First-principles data

Calculations on ordered Ti₃In₀.₅Ga₀.₅ (P6̄m2, no. 187) with HSE06 hybrid DFT (remark: without LO-TO splitting) yield a highest Γ-point phonon frequency of 295 cm^-1.
With MACE-MPA-0 (machine-learned potential), we obtain for Ga₃Al₂PSb₄ (R3m, no. 160) (remark: without LO-TO splitting) a highest Γ-point phonon frequency of 334 cm^-1.
With HSE06 hybrid DFT, we obtain for β-zirconium monosilicide (Cmcm, no. 63) (under biaxial strain of +2% in the (010) plane) (remark: without LO-TO splitting) a highest Γ-point phonon frequency of 370 cm^-1.
With DFT (PBEsol), we obtain for KGaTe₂ (I4̄2d, no. 122) (remark: without LO-TO splitting) a highest Γ-point phonon frequency of 213 cm^-1.
Calculations on MgHg6Se5Te2 (R3m) (-0.8% biaxial strain in the (0001) plane) with DFT (PBEsol) (remark: without LO-TO splitting) yield a highest Γ-point phonon frequency of 303 cm^-1.
Calculations on ZrNb₂CN₂ (P3̄m1, no. 164) with DFT (PBEsol) (remark: without LO-TO splitting) yield a highest Γ-point phonon frequency of 642 cm^-1.
With SevenNet-0 (machine-learned potential), we obtain for FePt₂Ni₈ (C2/m, no. 12) (remark: without LO-TO splitting) a highest Γ-point phonon frequency of 255 cm^-1.
With r2SCAN meta-GGA, we obtain for Pt₂In₃ (P3̄m1, no. 164) (remark: without LO-TO splitting) a highest Γ-point phonon frequency of 177 cm^-1.
Calculations on Ag₂ZnPbTe₄ (I4̄2m, no. 121) (external pressure of 4 GPa) with r2SCAN meta-GGA (remark: without LO-TO splitting) yield a highest Γ-point phonon frequency of 207 cm^-1.
With BEEF-vdW, we obtain for B8 aluminium arsenide (+2% axial strain along [0001] at fixed cross-section) (remark: without LO-TO splitting) a highest Γ-point phonon frequency of 354 cm^-1. When unstrained AlAs (zinc blende, F-43m) is measured, the highest zone-centre phonon is 363 cm⁻¹ (Raman).
With HSEsol, we obtain for Ag2PS3 (Imm2) (remark: without LO-TO splitting) a highest Γ-point phonon frequency of 526 cm^-1.
With DFT (PBEsol), we obtain for LuScCu₂O₂Se₂ (P4mm, no. 99) (remark: without LO-TO splitting) a highest Γ-point phonon frequency of 553 cm^-1.
Calculations on tetragonal scheelite lutetium orthoniobate with DFT (PBEsol) (remark: without LO-TO splitting) yield a highest Γ-point phonon frequency of 782 cm^-1.
With HISS, we obtain for Ag₅Al (P4/mmm, no. 123) (external pressure of 6 GPa) (remark: without LO-TO splitting) a highest Γ-point phonon frequency of 262 cm^-1.
With PET-MAD-S 1.6 (machine-learned potential), we obtain for FrNa₃I₄ (Cmmm, no. 65) (remark: without LO-TO splitting) a highest Γ-point phonon frequency of 154 cm^-1.
With DFT (PBEsol), we obtain for YGaN₂ (P3̄m1, no. 164) (remark: without LO-TO splitting) a highest Γ-point phonon frequency of 618 cm^-1.
With N12, we obtain for In₃Ga₂P₄Sb (R3m, no. 160) (remark: without LO-TO splitting) a highest Γ-point phonon frequency of 362 cm^-1.
Calculations on Hg₂Zn₃S₂Se₃ (Imm2, no. 44) with PET-OMat-S (machine-learned potential) (remark: without LO-TO splitting) yield a highest Γ-point phonon frequency of 278 cm^-1.
Calculations on Sc3Bi2Se (Immm) with MACE-MPA-0 (machine-learned potential) (remark: without LO-TO splitting) yield a highest Γ-point phonon frequency of 200 cm^-1.
Calculations on MoPF₆ (R3̄, no. 148) with MACE-MPA-0 (machine-learned potential) (remark: doubtful: it relaxed to a cell whose proportions differ from the given one's by over 8%; without LO-TO splitting) yield a highest Γ-point phonon frequency of 514 cm^-1.
With r2SCAN+rVV10, we obtain for Cu₂ZnGeTe₄ (I4̄, no. 82) (remark: without LO-TO splitting) a highest Γ-point phonon frequency of 218 cm^-1.
Calculations on Sn₃Ge₂C (I4̄m2, no. 119) (-1% uniaxial strain parallel to [001]) with r2SCAN meta-GGA (remark: without LO-TO splitting) yield a highest Γ-point phonon frequency of 447 cm^-1.
Calculations on Nb₂P₄O₁₅ (P2₁, no. 4) with r2SCAN meta-GGA (remark: without LO-TO splitting) yield a highest Γ-point phonon frequency of 1298 cm^-1.
With PBEsol+SOC, we obtain for Mg₂BN₂I (C2/c, no. 15) (remark: without LO-TO splitting) a highest Γ-point phonon frequency of 1694 cm^-1.
Calculations on Sn₂Ge₄SiC (Fmm2, no. 42) (+2.4% uniaxial strain parallel to [001]) with r2SCAN meta-GGA (remark: without LO-TO splitting) yield a highest Γ-point phonon frequency of 543 cm^-1.
Calculations on Ag₆Cu₂Zn (Fmmm, no. 69) with PET-OMat-S (machine-learned potential) (remark: without LO-TO splitting) yield a highest Γ-point phonon frequency of 172 cm^-1.
Calculations on yttrium oxide fluoride (Pnma, no. 62) with r2SCAN meta-GGA (remark: without LO-TO splitting) yield a highest Γ-point phonon frequency of 556 cm^-1.
Calculations on Ba₄PBiO (I4mm, no. 107) with r2SCAN meta-GGA (remark: without LO-TO splitting) yield a highest Γ-point phonon frequency of 282 cm^-1.
With Stillinger-Weber (force field), we obtain for Hg2Cd2Se3Te (Pm) (-0.75% biaxial strain in the (100) plane) (remark: without LO-TO splitting) a highest Γ-point phonon frequency of 241 cm^-1.
Calculations on Ti₂PtPdGa₂ (P6̄m2, no. 187) (external pressure of 12 GPa) with PET-MAD-S 1.6 (machine-learned potential) (remark: without LO-TO splitting) yield a highest Γ-point phonon frequency of 327 cm^-1.
Calculations on GeSSe (P3̄m1, no. 164) with r2SCAN+rVV10 (remark: without LO-TO splitting) yield a highest Γ-point phonon frequency of 377 cm^-1.
With r2SCAN+U, we obtain for Ba₂MnO₄ (I4/mmm, no. 139) (remark: without LO-TO splitting) a highest Γ-point phonon frequency of 488 cm^-1.